Simulation summary

PET-OMat-S (machine-learned potential) run on Ge4InLa4Sn in P4/m finished: average volume per atom = 26.6 Å³/atom
r2SCAN+rVV10 run on C16H17ClN4OS in P-1 finished: average volume per atom = 9.9 Å³/atom
r2SCAN meta-GGA run on Au7In2MnSb2 in I4/mmm finished: average volume per atom = 22.3 Å³/atom
r2SCAN meta-GGA run on CsCl-type GaRu finished: average volume per atom = 13.5 Å³/atom [expt.: volume = 13.64 Å³/atom (diffraction)]
HSE06 hybrid DFT run on Ag7Pb3 in C2/m, at 5 GPa finished: average volume per atom = 19.8 Å³/atom
r2SCAN+U+rVV10 run on Br6InMnSc in P312 finished: average volume per atom = 31.9 Å³/atom
revPBE+D3 run on langbeinite-type Cd2O12S3Tl2 (remark: D3 may have made this false) finished: average volume per atom = 15.6 Å³/atom [expt.: volume = 14.69 Å³/atom (diffraction)]
r2SCAN+rVV10 run on Cl6Fr2GaTl in Fm-3m finished: average volume per atom = 31.1 Å³/atom
HSE06 hybrid DFT run on Al2B3P2Sb3 in R3m finished: average volume per atom = 19.0 Å³/atom
r2SCAN+rVV10 run on Se3TeWZr in P3m1, at 4 GPa finished: average volume per atom = 22.0 Å³/atom
r2SCAN meta-GGA run on AlCu2MgSe4 in I-42m finished: average volume per atom = 22.5 Å³/atom
r2SCAN meta-GGA run on AlSr2Zn3 in Fmmm finished: average volume per atom = 25.7 Å³/atom
r2SCAN meta-GGA run on RbSe8Ti5 in C2/m finished: average volume per atom = 22.2 Å³/atom
r2SCAN+rVV10 run on AmCl6Fr2Na in Fm-3m finished: average volume per atom = 31.6 Å³/atom
r2SCAN meta-GGA run on C2CaCo in Amm2 finished: average volume per atom = 12.6 Å³/atom
r2SCAN meta-GGA run on Nb3In in Pm-3n finished: average volume per atom = 18.7 Å³/atom [expt.: volume = 18.64 Å³/atom (diffraction)]
rVV10 run on C10H24Cu2N4O8 in P-1, at 1 GPa (remark: not the ground state; doubtful) finished: average volume per atom = 8.1 Å³/atom [expt.: C10H24Cu2N4O8 (P-1) at ambient pressure: volume = 8.57 Å³/atom (123 K, diffraction)]
r2SCAN+D3(BJ) run on ZrSb2O6F2 in P-3m1 finished: average volume per atom = 14.8 Å³/atom
PET-MAD-S 1.6 (machine-learned potential) run on MgRuTe in F-43m finished: average volume per atom = 19.9 Å³/atom
MACE-MPA-0 (machine-learned potential) run on S3Sc2Y in P-3m1 finished: average volume per atom = 18.8 Å³/atom
r2SCAN meta-GGA run on F5K3Sr in P4/nmm finished: average volume per atom = 18.2 Å³/atom
r2SCAN meta-GGA run on wolframite InNbO4, biaxial ε∥ = +2%, (001) plane finished: average volume per atom = 12.4 Å³/atom [expt.: unstrained InNbO4 (P2/c): volume = 11.96 Å³/atom (diffraction)]
r2SCAN+rVV10 run on AsGa3Te3 in Pmn21 finished: average volume per atom = 28.5 Å³/atom
r2SCAN+U run on Nb3V3O8 in Cm finished: average volume per atom = 11.2 Å³/atom
rigid-ion Morse (force field) run on 2H-CrCuO2, biaxial ε∥ = -0.75%, (0001) plane finished: average volume per atom = 11.1 Å³/atom [expt.: unstrained CrCuO2 (P63/mmc): volume = 10.92 Å³/atom (diffraction)]
SevenNet-0 (machine-learned potential) run on CoPtRhW in Pma2, (2,2) superlattice finished: average volume per atom = 14.1 Å³/atom
PET-OMat-S (machine-learned potential) run on Sr2PI in P-3m1 finished: average volume per atom = 35.7 Å³/atom
r2SCAN meta-GGA run on IrNi2 in Pnma finished: average volume per atom = 12.0 Å³/atom
r2SCAN meta-GGA run on ScZrTi in P-3m1 finished: average volume per atom = 21.8 Å³/atom
MS-B86bl run on SSc2 in P63mc finished: average volume per atom = 21.1 Å³/atom
PET-MAD-S 1.6 (machine-learned potential) run on Cu2ZnTiS4 in I-4 finished: average volume per atom = 18.8 Å³/atom
r2SCAN+rVV10 run on Cl6CsInSn in P312 finished: average volume per atom = 35.4 Å³/atom